{"formula": "Lu₀.₇Y₀.₃O₁.₅ in contact with GaN", "xc": "r²SCAN", "remark": "a learned potential made the glass", "density of the dielectric [g cm⁻³]": 8.020, "ε∞ of the gate dielectric": 3.738}
{"formula": "C₁₂H₈F₃N₃O", "sg": "P1̄", "xc": "r2SCAN+rVV10", "splitting of the top two valence bands [eV]": 0.12}
{"formula": "KDy(CO3)2", "sg": "C2/c", "xc": "r²SCAN", "elastic constant C46 [GPa]": 4.9}
{"formula": "CaIrO3-type MgGeO₃", "case": "manganese-on-magnesium substitution, 1 of 6 replaced", "xc": "mBJ", "total magnetization of the cell [μB]": 5, "largest single-site spin moment (m_max) [μB]": 4.535}
{"formula": "PdGaGe", "sg": "F4̄3m", "xc": "r²SCAN", "reflectance at 450 nm [%]": 66, "reflectance at 550 nm [%]": 58, "reflectance at 633 nm [%]": 52, "reflectance at 650 nm [%]": 52}
{"formula": "Ti₂NbGe₆", "sg": "C222", "xc": "r²SCAN", "L* value": 79, "a* (CIELAB colour)": 0.00, "CIELAB b* (+ yellow, − blue)": 0.00, "CIELAB chroma": 0.00}
{"formula": "HfZrSbAs", "sg": "P3̄m1", "xc": "r²SCAN", "intraband plasma frequency [eV]": 2.46, "vF,rms [×10⁵ m/s]": 4.40, "ρ0λ product [×10⁻¹⁶ Ω m²]": 39.1, "ωp,min [eV]": 2.05, "largest principal plasma frequency [eV]": 2.64, "ρλ product along the best axis [×10⁻¹⁶ Ω m²]": 34.3}
{"formula": "Mo₃WN₂", "sg": "Pmm2", "xc": "r2SCAN+SOC", "N(E) within ~0.2 eV of EF [states/eV per atom]": 0.357}
{"formula": "CuHfF₆", "sg": "Fm3̄m", "xc": "HSE06", "largest unsigned sphere-projected magnetic moment among copper sites [μB]": 0.86}
{"formula": "alpha-V2O5", "sg": "Pmmn", "xc": "GW (G0W0@r2SCAN)", "calculated smallest direct gap [eV]": 3.69, "Z(VBM)": 0.71, "CBM quasiparticle weight Z": 0.71, "lab value": "smallest direct gap 2.3 eV (powder, diffuse reflectance)"}
{"formula": "K2PbCr2O8", "sg": "R-3m", "xc": "GW (G0W0@r2SCAN)", "calculated band gap [eV]": 4.54}
{"formula": "Mg₄Ni", "sg": "I4/m", "xc": "r²SCAN", "Ni 3d electron count per atom (filled states)": 9.2, "occupied Ni 3d band center relative to the Fermi level [eV]": -1.64}
{"formula": "Ba11Cd8Bi14", "sg": "C2/m", "xc": "r2SCAN+rVV10", "shortest Cd–Bi distance [Å]": 2.87, "smallest bismuth–bismuth separation d_min [Å]": 3.15, "shortest Ba–Bi distance [Å]": 3.45}
{"formula": "YMgRh₄Sb₂", "sg": "R3̄m", "xc": "r²SCAN", "intraband plasma frequency [eV]": 4.08, "vF,rms [×10⁵ m/s]": 4.55, "ρ0λ product [×10⁻¹⁶ Ω m²]": 15.8, "ωp,min [eV]": 3.67, "largest principal plasma frequency [eV]": 4.27, "ρλ product along the best axis [×10⁻¹⁶ Ω m²]": 15.4}
{"formula": "CaGa₂N₂", "sg": "R3̄m", "xc": "strained cells' stresses (r2SCAN)", "longitudinal elastic stiffness given to AMSET [GPa]": 268}
{"formula": "BaNiGe", "sg": "Pnma", "xc": "r2SCAN+rVV10", "enthalpy of formation [eV/atom]": -0.55}